Simulation summary

We ran r2SCAN+U and HSE06 on Ba4FeTaO8 [Cmmm, #65] and found that its electronic dielectric constant is 4.19, its phonon contribution to the static permittivity is 23.1, its RI is 2.05, its double refraction is 0.016, its below-gap reflectance is 0.118 and its αe is 27.3 Å³ per formula unit.

When rock-salt SrS [Fm-3m] is calculated with HSE06+D3, the V/N is 26.1 Å3/atom. Experimentally, it has a volume of 27.14 Å³/atom (diffraction).

We ran DFT (PBEsol) on Ir3PtCu2 [P4mm, #99] and found that its electronic DOS in a window of about ±0.2 eV centered on the Fermi energy is 1.000 states/eV per atom.

We ran PET-OMat-S+D3(BJ) (machine-learned potential) on ordered Cd0.5Hg0.5Te [P3m1, #156] (3 + 3 superlattice) and found that its bulk modulus K is 41 GPa.

We ran r2SCAN+U on SrNi4O8 [R-3m, #166] and found that its electron DOS effective mass is 6.8 m0, its effective density of states at the conduction band edge at 300 K is 4.5e+20 per cm³, its energy separation to the next conduction band of the same spin is 0.00 eV, its mh is 3.6 m0, its hole DOS effective mass is 6.1 m0 and its valence-band effective DOS at 300 K is 3.8e+20 per cm³.

When Sr2Pt [C2/m, #12] is calculated with r2SCAN+rVV10, the optical dielectric constant (real part, 633 nm) is -2.9 and the imaginary permittivity ε″ at 633 nm is 8.1.

When BaRhO3 [Pnma, #62] is calculated with DFT (PBEsol), the ρ is 6.76 g/cm3, the formation energy ΔEcp relative to the most competing phases is -19 meV/atom and the Fermi-level density of states is 0.62 per eV per atom.

When Rb5AgO2Te [P4/mmm, #123] (on the lattice of Cs5AgO2Te) is calculated with evGW0@r2SCAN, the theoretical VBM–CBM gap is 2.55 eV.

We ran hybrid DFT (HSE06) on the (100) surface of Zr2Co2Al [P4/mbm] (13.7 Å film) and found that its WF is 3.48 eV.

We ran r2SCAN+U on LiAc3Mn2O9 [P-3m1, #164] and found that its enthalpy of formation is -3.02 eV atom⁻¹.

When YFe2GeSi [I4mm, #107] (+0.75% biaxial strain in the (001) plane) is calculated with DFT (r2SCAN) (remark: doubtful: it relaxed to a cell whose proportions differ from the given one's by over 8%), the theoretical VBM–CBM gap is 0.00 eV.

We ran DFT (r2SCAN) on PdSb2O6 [P4_2/mnm, #136] (at 300 K) and found that its lattice thermal conductivity (kL) is 26 W/(m·K), its kL (no isotope scattering) is 27 W/(m·K), its lattice thermal conductivity at a grain size of 100 nm is 14 W/(m·K), its lattice thermal diffusivity αL is 10 mm²/s, its volumetric specific heat at constant volume is 2.61 MJ/(m³ K) and its anharmonic phonon line width in % of frequency (heat-capacity-weighted average) is 0.79.

When YNbO4(0 1 0) [P2/c, #13] (16.2 Å film) is calculated with BLYP, the surface ionisation energy is 6.71 eV.

When Ba4Ir3O10 [Cmce, #64] is calculated with DFT (r2SCAN), the modulus of elasticity in shear is 48 GPa and the Young modulus is 126 GPa.

When ZnSnAs2(100) [I-42d] on AlGaAs2(001) [P-4m2] [zincblende (100)], coincidence cell 4 is calculated with r2SCAN+rVV10 with dielectric-dependent hybrid r2SCAN band edges (remark: not checked against measurements), the valence band offset Ev(ZnSnAs2) − Ev(AlGaAs2) is 0.44 eV and the conduction band offset Ec(ZnSnAs2) − Ec(AlGaAs2) is -0.79 eV.

When C16H20Cl2CuN8O6 [P-1, #2] is calculated with r2SCAN+rVV10, the Pugh's ratio B/G is 1.91, the vl is 4.11 km/s, the shear sound velocity is 2.29 km/s, the average speed of sound is 2.55 km/s, the Debye temperature θD is 362 K and the κL,min is 1.1 W/(m·K).